{"compound": "Fe2 H1 Mo1 O6", "space_group": "P1", "method": "r2SCAN+U", "mean atomic volume [Å^3/atom]": 12}
{"compound": "B2 ruthenium aluminide", "system": "biaxially strained by +2.4% in the (001) plane", "method": "optB88-vdW", "mean atomic volume [Å^3/atom]": 14, "experiment": "unstrained RuAl (Pm-3m): volume = 13.39 Å³/atom (diffraction)"}